Computed values

With r2SCAN, we obtain for Mg1 O4 Si1 Zn1 (space group R-3) an energy of formation of -2.65 eV per atom.
With r2SCAN, we obtain for Sb1 Ta3 (space group P4/mmm) an energy of formation of -0.06 eV per atom.
Calculations on La13Gd3O24 (space group P1) with r2SCAN yield an energy of formation of -3.68 eV per atom.
Calculations on Cs4 Li4 S1 Te3 (space group I4mm) with PBEsol yield an energy of formation of -1.11 eV per atom.
With r2SCAN, we obtain for Ga2 Mg3 Pd2 (space group R-3m) an energy of formation of -0.54 eV per atom.
Calculations on IrNiSn4 (space group R-3m) with LDA (remark: doubtful: it includes the strain energy of another functional's geometry) yield an energy of formation of -0.27 eV per atom.
Experimentally, MgZn2 (P63/mmc) has a formation enthalpy of -32.7 kJ/mol (MgZn2 type (C14), 298 K). Calculations on eta-MgZn2 (space group P63/mmc) with r2SCAN yield an energy of formation of -0.17 eV per atom.
With r2SCAN, we obtain for Cu1 Hf2 Na1 Se5 (space group Cmcm) an energy of formation of -1.34 eV per atom.
Calculations on Ir1 Pd1 Zr2 (space group Amm2) with r2SCAN yield an energy of formation of -0.84 eV per atom.
Calculations on Hf1 K3 Sc2 Te6 (space group C2/m) with r2SCAN+rVV10 yield an energy of formation of -1.34 eV per atom.
With r2SCAN, we obtain for Ag4 Al3 In1 La2 (space group P-4m2) an energy of formation of -0.38 eV per atom.
With r2SCAN, we obtain for Hf2 Mo3 Ta1 (space group Cmm2) an energy of formation of 0.06 eV per atom.
As measured, Ag2SO4 (Fddd) has a formation enthalpy of -716 kJ/mol (298.15 K, evaluated thermochemical table). Calculations on orthorhombic Ag2SO4 (space group Fddd) with vdW-DF3-opt2 yield an energy of formation of -0.92 eV per atom.
With r2SCAN, we obtain for Hf1 Mg1 Pt6 (space group P4/mmm) an energy of formation of -0.92 eV per atom.
Calculations on a random alloy of Cu2CdSi0.75Ge0.25S4 (space group Pmn2_1) with r2SCAN yield an energy of formation of -0.61 eV per atom.
Calculations on Al4 Mo3 N4 Ti5 (space group P3m1) with PBEsol yield an energy of formation of -0.94 eV per atom.